Computed values

With r2SCAN+U, we obtain for VBO4 (P3121) a modulus of elasticity in shear of 40 GPa and a Young's modulus of elasticity of 88 GPa.
With r2SCAN meta-GGA, we obtain for PdAu2Bi (F-43m) a dip position in the reflection spectrum of 400 nm and a reflectance at the dip of 49 %.
Calculations on SnAl$_{4}$O$_{8}$ (C2/m, No. 12) with MS0 yield a conduction-band effective mass of 0.42 m0.
With HSE06 hybrid DFT, we obtain for pyrochlore Mn$_{2}$Gd$_{2}$O$_{7}$ a calculated smallest direct gap of 2.41 eV.
Calculations on BaAs$_{2}$O$_{4}$ (R$\bar{3}$m, No. 166) with MACE-MPA-0+D3(BJ) (machine-learned potential) yield a lowest optical-branch frequency at the BZ center (negative for an imaginary mode) of -201.3 cm^-1.
Calculations on spinel Rh$_{2}$CoS$_{4}$ with r2SCAN meta-GGA yield a minimum Co–S interatomic distance of 2.28 Å and a minimum Rh–S interatomic distance of 2.37 Å.
With r2SCAN+rVV10, we obtain for CaTlPS$_{4}$ (P2$_{1}$/m, No. 11) a phosphorus electric field gradient (V$_{zz}$) of -0.44 ×10²¹ V/m² and a phosphorus electric field gradient (EFG) asymmetry parameter of 0.20.
With r2SCAN+U, we obtain for MnCa$_{2}$GeO$_{6}$ (P2$_{1}$/c, No. 14) (300 K) a 50% thermal conductivity accumulation frequency of 91 cm^-1 and a 90% thermal conductivity accumulation frequency of 249 cm^-1.
With AM05, we obtain for CuWTa$_{2}$ (Fm$\bar{3}$m, No. 225) a lowest optical-branch frequency at the BZ center (negative for an imaginary mode) of 135.1 cm^-1.
Calculations on Sc$_{2}$SiS (Cmcm, No. 63) with r2SCAN meta-GGA yield an imaginary part of the interband dielectric function at 3 eV of 9.4 and an imaginary part of the interband dielectric function at 5 eV of 8.0.
Calculations on MoCuF$_{6}$ (I4/mmm, No. 139) with r2SCAN+U yield a D$_{calc}$ of 3.63 g/cc.
Calculations on ScFeRh14 (P4/mmm) with r2SCAN meta-GGA yield a DOS at the Fermi level of 1.08 per eV per atom.
With r2SCAN meta-GGA, we obtain for BiRhZr$_{6}$ (Pm$\bar{3}$, No. 200) a zirconium electric field gradient (V$_{zz}$) of -10.0 ×10²¹ V/m², a zirconium electric field gradient (EFG) asymmetry parameter of 0.84, a magnitude of e²qQ/h at the Zr site of 42.7 MHz, a Zr NQR frequency ν$_{NQR}$ (highest line) of 11.6 MHz, a rhodium electric field gradient (V$_{zz}$) of 0.00 ×10²¹ V/m² and a bismuth electric field gradient (V$_{zz}$) of 0.00 ×10²¹ V/m².
Calculations on VPaTlO$_{5}$ (C2/c, No. 15) with r2SCAN meta-GGA yield a valence band effective density of states N$_{v}$ at 300 K of 8.4e+19 cm^-3, an energy separation to the next valence band of the same spin of 0.10 eV and an E$_{VBM}$ − E$_{VBM}$(opposite spin) of 2.56 eV.
With r2SCAN shifted to the HSE06 gap, we obtain for Rb$_{2}$NpO$_{6}$ (Immm, No. 71) an a-axis refractive index at 589 nm of 1.65, a b-axis refractive index at 589 nm of 1.88 and an index of refraction for c-polarized light (589 nm) of 1.87.
With r2SCAN meta-GGA, we obtain for CdNaRb$_{2}$F$_{6}$ (Fm$\bar{3}$m, No. 225) a magnetic moment per atom of 0.10 μ_B/atom.
Calculations on scheelite-type lutetium orthovanadate with GGA-PBEsol yield an incompressibility of 162 GPa. In the lab, LuVO4 (I41/amd) shows a bulk modulus of 147 GPa (powder, high-pressure X-ray diffraction in methanol-ethanol).
Calculations on ULa$_{3}$Na$_{3}$Te$_{8}$ (R$\bar{3}$m, No. 166) with r2SCAN+rVV10 yield a μ_0M_s of 0.043 T.
With PET-OMat-S (machine-learned potential), we obtain for PtLaSb (F$\bar{4}$3m, No. 216) a lowest optical-branch frequency at the BZ center (negative for an imaginary mode) of 83.39 cm^-1.
Calculations on PdBaS$_{2}$ (Cmcm, No. 63) with r2SCAN+rVV10 yield a modulus of elasticity in shear of 22 GPa and a Young's modulus of elasticity of 58 GPa.
Calculations on AlZr$_{2}$Si$_{2}$ (Immm, No. 71) with r2SCAN meta-GGA yield a modulus of elasticity in shear of 85.7 GPa, a Young's modulus of elasticity of 214 GPa, a lateral contraction ratio ν of 0.25, a D$_{calc}$ of 5.14 g/cc, a bulk modulus B of 139 GPa and a universal anisotropy index A^U of 0.40.
With r2SCAN meta-GGA, we obtain for SnMgCuAgTe$_{4}$ (I$\bar{4}$, No. 82) a reciprocal of the direction-averaged inverse hole effective mass of 0.180 m0.
Calculations on an antimony dopant on a tellurium site in wurtzite magnesium telluride with r2SCAN+rVV10 with HSE06 band edges yield a (0/−) acceptor level above the valence band of 1.17 eV and a (0/−) acceptor level below the conduction band of 2.21 eV.
Calculations on strontium monofluoride (P4/nmm, No. 129) with HSE06 hybrid DFT yield a calculated E$_{g}$ of 0.00 eV.
With GGA-PBEsol, we obtain for ilmenite nickel titanate (R$\bar{3}$, No. 148) (under uniaxial strain of -0.5% in the [0001] direction) (remark: not the ground state) a max. atomic spin moment m$_{s}$ of 1.504 μB, an energy relative to the unstrained structure of 0.158 meV per atom and a uniaxial stress (tension positive) of -1.027 GPa. In experiments on unstrained NiTiO3 (ilmenite, R-3), the ordered moment is 2.25 μB (for Ni).
With r2SCAN meta-GGA, we obtain for Ni$_{3}$Zr$_{3}$Sb$_{4}$ (I$\bar{4}$3d, No. 220) a static dielectric constant ε$_{0}$ of 45.9.
With HSE06 hybrid DFT, we obtain for calcium orthogermanate (P2$_{1}$/c, No. 14) a calculated E$_{g}$ of 5.54 eV.
With r2SCAN with HSE06 band edges, we obtain for Ga$_{2}$AsSb(001) with a Nb overlayer (remark: this method failed a lab check: a barrier's change between two contacts on one III–V crystal; this method failed a lab check: a barrier's change between two nitrides or other such compounds on Si or Ge) a Schottky barrier Φ$_{n}$ of 0.15 eV and a Schottky barrier Φ$_{p}$ of 0.26 eV.
With r2SCAN meta-GGA, we obtain for the (10-11) surface of Co3Ga4 (R-3m) (ending in Ga over Co, Ga, Co, Ga and Co) a mean in-plane tensile surface stress of 0.4 N/m.
Calculations on 4H-PbI2 (P63mc) with r2SCAN+rVV10 yield a vibrational Helmholtz free energy at 50 K of 9 meV per atom, a vibrational Helmholtz free energy at 100 K of -4 meV per atom, a vibrational Helmholtz free energy at 200 K of -45 meV per atom, a vibrational Helmholtz free energy at 298 K of -99 meV per atom, a vibrational Helmholtz free energy at 600 K of -308 meV per atom and a vibrational Helmholtz free energy at 1000 K of -645 meV per atom.
Calculations on Ni$_{3}$Ti (Fmmm, No. 69) with GGA-PBEsol yield a mean atomic volume of 11.3 Å3/atom. Measurements on Ni3Ti (P63/mmc) find a volume of 11.67 Å³/atom (diffraction).
With the study of adsorption in the RPA (on RPBE's orbitals and r2SCAN+rVV10's structures), we obtain for AuCsSiS$_{3}$ (110) (C2/m, No. 12) (sites: 1) a CO adsorption energy (RPA) of -0.15 eV.